Crystal, Functional, Local spin moment on Co [Bohr magnetons], observed
trirutile CoSb2O6, revTPSS, 2.53, "ordered moment = 3.3 μB (for Co, give or take 0.2, extrapolated to 0 K, by neutron diffraction)"